At the r²SCAN level, Ti7Sn3O20 (Cmmm) shows a gap slope with pressure of 10.7 meV/GPa, a theoretical gap slope with log volume of -2.38 eV, a theoretical least direct gap slope with log volume of -2.38 eV and a hydrostatic bulk modulus of 223 GPa.

According to r²SCAN, As1 Sc2 Zr1 (#63) has a Curie Weiss temperature of -36 K.

At the HSE06+SOC level, CB electrons in Ga1 Ge1 Se1 (#166) shows a highest power factor over relaxation time (with a coefficient of at least 100 microvolt per K, 300 K) of 1.3 ×10¹⁰ W/(m K² s).

According to r2SCAN+U, CrVO4-type TiPO4 has an energy above hull of 0.0 meV/atom and a density of 3.50 g/cm³.

At the r2SCAN+U+rVV10 level, Br8 Cd1 Co2 K1 (#1) shows a theoretical band gap of 0.00 eV.

According to r²SCAN, Ag1 Cu7 (#139) (remark: without LO-TO splitting) has a highest zone-center phonon frequency of 241 cm⁻¹.

At the r2SCAN+U level, Fe1 O4 S1 (#62) shows a largest spin moment within a sphere of 3.44 μB, a mean spin splitting in the top 1 eV of filled states of 0.002 eV and a mean spin splitting in the bottom 1 eV of empty states of 0.003 eV. Experimentally, Fe1 O4 S1 (orthorhombic, Cmcm) has an ordered moment of 4.1 μB (for Fe, 4.2 K).

According to HSE, As1 Cl6 Li2 Tl1 (#148) has a theoretical band gap of 3.77 eV.

According to r2SCAN, against HSE06's band edges, the point defect Co_i in Ruddlesden–Popper Sr4Ti3O10 has a defect's deepest level, from the nearer band edge of 1.65 eV.

According to r²SCAN, F2 Mo3 O7 (#38) has a least plasma energy over polarisations of 2.05 eV, a ratio of the second-greatest to the greatest of the three principal plasma energies of 0.76, a share of sunlight that a flat surface absorbs of 52 %, a plasmonic quality −ε1/ε2 at 555 nm of 0.00 and a reflectance at 555 nm of 15 %.

According to r²SCAN, the (221) face of L12 Fe3Ge has a work function of 4.30 eV.

According to GGA-PBEsol, a slab model of the (11-20) surface of Li1 Se2 Zr1 (about 11 Å thick, with tellurium in place of the outermost selenium) has a work function of 4.47 eV.

At the r²SCAN level, Ga9 Ni2 Sc3 (#71) shows a mean Bader basin volume (Sc) of 11.9 Å³, a mean Bader basin volume (Ni) of 14.7 Å³ and a mean Bader basin volume (Ga) of 17.6 Å³.

According to r2SCAN+rVV10, Cu1 O4 V1 (#74) has a mean Bader basin volume (Cu) of 8.4 Å³, a mean Bader basin volume (V) of 6.4 Å³ and a mean Bader basin volume (O) of 12.2 Å³.

According to r²SCAN, tetragonal spinel Zn2GeO4 has an elastic constant (C11) of 317 GPa, an elastic constant (C12) of 104 GPa, an elastic constant (C13) of 152 GPa, an elastic constant (C33) of 238 GPa, an elastic constant (C44) of 105 GPa and an elastic constant (C66) of 50.5 GPa.

According to r2SCAN+rVV10, PbTiO3 (R3m) (on the lattice of PbHfO3) has a theoretical band gap of 3.02 eV.

According to r²SCAN, Ag1 Ba1 F1 S1 (#129) has a highest phonon frequency of 353 cm-1, a highest longitudinal phonon frequency at gamma of 353 cm-1, a mean phonon frequency of 147 cm-1, a Debye temperature of the mean phonon frequency of 282 K, a widest phonon gap of 0 cm-1 and a zero point energy of 27.3 meV/atom.

According to r2SCAN+rVV10, the WSi2N4/MoTeSe vdW heterojunction has a binding energy of 19.27 meV/Å², a spacing of 3.413 Å and an interface dipole of -0.156 eV.

According to r2SCAN0, Mg1 O2 (#63) has a theoretical band gap of 5.19 eV. Measurements on Mg1 O2 (Pa-3) find an optical gap of 4.41 eV (nanostructure, UV-Vis absorption).

At the r2SCAN+rVV10 level, As1 Bi1 Ga2 (#115) shows a quadrupole coupling size (Bi) of 74.2 MHz, a highest NQR line (Bi) of 12.4 MHz, a field gradient Vzz (As) of -2.70 ×10²¹ V/m², a field gradient's asymmetry (As) of 0.00, a quadrupole coupling size (As) of 20.3 MHz and a highest NQR line (As) of 10.2 MHz.

According to rVV10, a sheet of ZrGeSSe3 (Cmc21) (2 layers) has a surface electron affinity of 4.34 eV.

According to r2SCAN+rVV10 with HSE06 band edges, Al on Mg's site in MgZnSe2 (Cm) (site 2a at 0.25 0 0.74, in the growth that favours it most) has a formation energy with Fermi level in mid gap of -0.38 eV.

At the LDA level, Cu5 Si1 Sn1 (#123) (-3% uniaxial deformation along [110]) shows a density of states within about 0.2 eV of the Fermi level of 0.285 states/eV per atom.

At the r²SCAN level, H2 Li1 O3 P1 (#33) (remark: signs depend on the cell's orientation) shows a second-harmonic coefficient (d33) of 0.46 pm/V, a second-harmonic coefficient (d31) of -0.24 pm/V and a second-harmonic coefficient (d32) of 0.10 pm/V.